## CoPdB2 (Pmc21), 1/1 superlattice
PBEsol results
average volume per atom: 8.9 Å³/atom

## ScNi (Cmcm)
r2SCAN results
stiffness matrix element C44: 42.0 GPa
stiffness matrix element C55: 44.4 GPa
stiffness matrix element C66: 27.3 GPa

## SrHg2O2Cl2 (P21/c), vacancy on the Hg sublattice (VHg), position 4e, fractional coordinates 0.4, 0.67, 0.37, with the crystal's decomposition phases as atomic reservoirs
r²SCAN with HSE06 band edges results
energy of formation for net charge +2 with the electron chemical potential at the VBM: 1.18 eV
energy of formation for net charge +1 with the electron chemical potential at the VBM: 2.01 eV
energy of formation for net charge -1 with the electron chemical potential at the VBM: 4.18 eV
energy of formation for net charge -2 with the electron chemical potential at the VBM: 6.08 eV

## BaSO4 (Pnma)
BEEF-vdW results
average volume per atom: 15.4 Å³/atom
experimental value: volume = 14.44 Å³/atom (293 K, diffraction)

## ZrFe6Ga6 (Immm)
r2SCAN results
maximum local magnetic moment: 2.56 μ_B
net magnetization: 0.90 T
abs(P(EF)): 42 %
magnetic energy difference ΔE = E_other − EFM (lowest-energy other order): 25 meV per magnetic atom

## Pd8Al2Te (C2/m)
r2SCAN results
remark: metallic, and in good metals electrons carry most of the heat
Pugh's ratio B/G: 3.92
longitudinal speed of sound: 4.24 km/s
speed of sound (transverse waves): 1.85 km/s
average speed of sound: 2.09 km/s
θD: 248 K
lower limit of lattice thermal conductivity: 0.70 W m⁻¹ K⁻¹

## LaSi2P6 (Cmc21), Se on P's site, site 8b at 0.21 0.12 0.04, in the growth that favours it most
r²SCAN with HSE06 band edges results
formation energy (EF = Eg/2): 0.87 eV

## Hf2TaRu5Si2 (P4/mbm), 99Ru Mössbauer spectrum
r2SCAN results
mean IS (vs. metallic Ru): -0.22 mm/s

## YPd2Ga3 (Cmcm)
r2SCAN results
electric field gradient (EFG) Vzz at yttrium nuclei: -2.54 ×10²¹ V/m²
(Vxx − Vyy)/Vzz at the Y site: 0.45
electric field gradient (EFG) Vzz at palladium nuclei: -3.38 ×10²¹ V/m²
(Vxx − Vyy)/Vzz at the Pd site: 0.57
abs(CQ) for Pd: 53.9 MHz
highest Pd NQR frequency: 15.3 MHz

## WMoTe4 (Cmm2)
r2SCAN results
Kurtz–Perry effective second-harmonic generation coefficient dKP: 6.34 pm/V
max. d_SHG (all polarizations parallel): 9.73 pm/V
Miller coefficient: 0.003 pm/V

## V5Al2C3 (R-3m), neutral vacancy on the C sublattice (v_{C}), C-rich chemical potentials
r2SCAN results
E_f: 1.28 eV

## carbon dioxide (CO2) (Pbcn)
LDA results
calculated minimum direct band gap: 6.343 eV

## CsAuHg (Pnma)
HSE06 results
calculated band gap: 1.14 eV

## CuAsBr (R-3m)
r²SCAN+rVV10 results
imaginary dielectric function ε2 (interband only) at 3 eV: 5.5
imaginary dielectric function ε2 (interband only) at 5 eV: 5.0

## Sn2Si3C4Ge (P3m1), +1% strain along [11-20], no Poisson relaxation
r2SCAN results
min. optical phonon freq. at Γ (imag. as negative): 73.20 cm^-1

## Hg4Pd5 (I4/mmm)
PBEsol results
average volume per atom: 17.0 Å³/atom

## half-Heusler ScPdSb, Sn replacing Sb (SnSb)
HSE06 results
E(0/-1) - E_VBM: 0.02 eV
E_CBM - E(0/-1): 0.45 eV

## Sr2Pb7O16 (R-3)
r2SCAN results
conduction-band effective mass: 0.16 m₀

## BaZnP2 (I4/mmm)
r2SCAN results
average QTAIM atomic volume of Ba: 25.8 Å^3
average QTAIM atomic volume of Zn: 13.0 Å^3
average QTAIM atomic volume of P: 26.1 Å^3

## Sr11InP9 (Iba2)
r²SCAN+rVV10 results
me* (DOS): 3.6 m₀
Nc at room temperature: 1.7e+20 cm^-3
energy of the next conduction band above the lowest one: 0.03 eV
mh*: 0.56 m₀
mh* (DOS): 0.56 m₀
effective density of states for holes at room temperature: 1e+19 cm^-3

## NaMgAsO4 (I-4)
r2SCAN results
E(VB) − E(VB−1): 0.00 eV

## SrPbF4 (P4/mmm)
r2SCAN results
in-plane (ab) electron effective mass: 0.52 m₀
c-axis electron effective mass: 0.51 m₀

## BaSr2Ga2Ge2 (Immm)
r2SCAN results
ρλ figure of merit along the worst transport axis: 313 ×10⁻¹⁶ Ω m²

## Mg2BeHg3Te6 (P3m1)
PET-OMat-S (machine-learned potential) results
min. optical phonon freq. at Γ (imag. as negative): 16.82 cm^-1
directionally averaged lattice thermal conductivity κL at room temperature: 0.737 W m⁻¹ K⁻¹
in-plane (⊥ c) lattice thermal conductivity at room temperature: 0.829 W m⁻¹ K⁻¹
lattice contribution to the c-axis thermal conductivity at room temperature: 0.553 W m⁻¹ K⁻¹
isotopically pure lattice thermal conductivity κ_pure at room temperature, averaged over x, y and z: 0.742 W m⁻¹ K⁻¹